DFT results

Q: What does r²SCAN give for pyrite-type zinc peroxide (remark: without LO-TO splitting)?
A: The top optical phonon is 882 cm⁻¹.

Task: estimate the PBEsol result for rhombohedral potassium niobate (-2% equibiaxial strain in (10$\bar{1}$0)) (remark: without LO-TO splitting).
Answer: top optical phonon 604 cm⁻¹
In the lab, unstrained KNbO3 (R3m) shows a highest zone-centre phonon of 600 cm⁻¹ (A1(TO) frequency).

Task: estimate the r²SCAN result for tetragonal NdBi$_2$O$_4$Cl [P4/mmm] (remark: without LO-TO splitting).
Answer: top optical phonon 530 cm⁻¹

Task: estimate the rVV10 result for trigonal BiOF (bismuth oxyfluoride) [P3m1] (remark: without LO-TO splitting).
Answer: top optical phonon 356 cm⁻¹

Q: What does PBEsol give for orthorhombic Sr$_3$TaN$_3$ [Cmcm] (remark: without LO-TO splitting)?
A: The top optical phonon is 773 cm⁻¹.

Q: What does vdW-DF give for ZnHfO3 [R3c] (remark: without LO-TO splitting)?
A: The top optical phonon is 725 cm⁻¹.

Q: What does r²SCAN give for tetragonal YScIn$_2$N$_4$ [I4/mmm] (4 GPa) (remark: without LO-TO splitting)?
A: The top optical phonon is 514 cm⁻¹.

Task: estimate the HSE06 result for cubic Cu$_7$Si [Fm$\bar{3}$m] (remark: without LO-TO splitting).
Answer: top optical phonon 269 cm⁻¹

Q: What does MACE-MPA-0 (machine-learned potential) give for tetragonal V$_2$WSi$_2$ [P4/mbm] (remark: without LO-TO splitting)?
A: The top optical phonon is 477 cm⁻¹.

Q: What does r2SCAN+D3(BJ) give for trigonal Ga$_2$SeS [P3m1] (under uniaxial strain of +1.5% in the [1$\bar{1}$00] direction) (remark: without LO-TO splitting)?
A: The top optical phonon is 340 cm⁻¹.
Measurements on unstrained GaSe0.5S0.5 (alloy, layered hexagonal, P63/mmc) find a highest zone-centre phonon of 340 cm⁻¹ (Raman spectroscopy).

Q: What does SOGGA give for orthorhombic CsNO$_3$ (cesium nitrate) [Pmmn] (+2% biaxial strain parallel to (100), zero out-of-plane strain) (remark: without LO-TO splitting)?
A: The top optical phonon is 1421 cm⁻¹.

Q: What does MACE-MPA-0 (machine-learned potential) give for trigonal LiLuAg$_2$P$_2$ [P$\bar{3}$m1] (remark: without LO-TO splitting)?
A: The top optical phonon is 330 cm⁻¹.

Task: estimate the HSE06 result for monoclinic Cd$_2$HgZnSe$_4$ [Cm] (+1.6% equibiaxial strain in (001)) (remark: without LO-TO splitting).
Answer: top optical phonon 196 cm⁻¹

Q: What does PBEsol give for Rb2AuI [R-3m] (remark: without LO-TO splitting)?
A: The top optical phonon is 84 cm⁻¹.

Q: What does PET-OMAD-S (machine-learned potential) give for rhombohedral Ge$_3$Sn$_6$C [R3m] (3 GPa) (remark: without LO-TO splitting)?
A: The top optical phonon is 532 cm⁻¹.

Task: estimate the HSE06 result for monoclinic TiO$_2$ (titanium dioxide) [C2/m] (at the lattice parameters of HfO$_2$) (remark: without LO-TO splitting).
Answer: top optical phonon 697 cm⁻¹
When unstrained TiO2 (rutile, P42/mnm) is measured, the highest zone-centre phonon is 826 cm⁻¹ (single crystal, B2g mode).

Task: estimate the PBEsol result for rhombohedral Mg$_3$CdTeS$_3$ [R3m] (under uniaxial strain of -0.5% in the [11$\bar{2}$0] direction) (remark: without LO-TO splitting).
Answer: top optical phonon 320 cm⁻¹

Task: estimate the PBEsol result for Ba4SrAu2S7O [Cm] (+3% biaxial strain in the (100) plane) (remark: without LO-TO splitting).
Answer: top optical phonon 485 cm⁻¹

Task: estimate the LDA result for trigonal Li$_3$LaBi$_2$ [P$\bar{3}$m1] (remark: without LO-TO splitting).
Answer: top optical phonon 366 cm⁻¹

Task: estimate the r²SCAN result for orthorhombic ZnWO$_3$F$_2$ [Cmcm] (remark: has imaginary modes; without LO-TO splitting).
Answer: top optical phonon 1016 cm⁻¹

Task: estimate the r2SCAN+rVV10 result for Sr3In2P4 [Pnnm] (remark: without LO-TO splitting).
Answer: top optical phonon 324 cm⁻¹

Q: What does HSE06 give for tetragonal In$_3$AlP$_4$ [I$\bar{4}$2m] (remark: without LO-TO splitting)?
A: The top optical phonon is 419 cm⁻¹.

Q: What does r²SCAN give for Co4AlIn2Ge [Pmmm] (+3% biaxial strain in the (001) plane) (remark: without LO-TO splitting)?
A: The top optical phonon is 278 cm⁻¹.

Task: estimate the optPBE-vdW result for MgCd3SeTe3 [Pmm2] (remark: without LO-TO splitting).
Answer: top optical phonon 257 cm⁻¹

Q: What does SOGGA give for tetragonal VCo$_3$Zn$_2$ [P4/mmm] (remark: without LO-TO splitting)?
A: The top optical phonon is 305 cm⁻¹.

Task: estimate the HSEsol result for orthorhombic RuCu$_2$Al$_4$ [Cmmm] (remark: without LO-TO splitting).
Answer: top optical phonon 387 cm⁻¹

Q: What does PBEsol give for antiperovskite Sr3SnO [Pm-3m] (+2.4% biaxial strain in the (001) plane) (remark: without LO-TO splitting)?
A: The top optical phonon is 267 cm⁻¹.

Q: What does r²SCAN give for monoclinic CaMnTe$_2$O$_8$ [C2/m] (remark: doubtful: the cells may differ in a second way, such as a distortion that only some of them made, so their differences needn't come from the stated change; without LO-TO splitting)?
A: The top optical phonon is 821 cm⁻¹.

Q: What does PET-OMAD-S (machine-learned potential) give for monoclinic SrSn$_2$Br$_5$Cl [Cm] (remark: without LO-TO splitting)?
A: The top optical phonon is 172 cm⁻¹.

Q: What does HSE06 give for α-silver gallium oxide [R$\bar{3}$m] (shear strain of +3% between the [11$\bar{2}$0] and [0001] directions) (remark: without LO-TO splitting)?
A: The top optical phonon is 674 cm⁻¹.
Measurements on unstrained AgGaO2 (3-layer polytype, R-3m) find a highest zone-centre phonon of 674 cm⁻¹ (powder, Raman).

Task: estimate the PBEsol result for zinc-blende cobalt mononitride (9 GPa) (remark: without LO-TO splitting).
Answer: top optical phonon 675 cm⁻¹

Task: estimate the PBEsol result for KCuC2 [P4/mmm] (remark: without LO-TO splitting).
Answer: top optical phonon 1962 cm⁻¹
Experimentally, KCuC2 (P42/mmc) has a highest zone-centre phonon of 1959 cm⁻¹ (powder, Raman).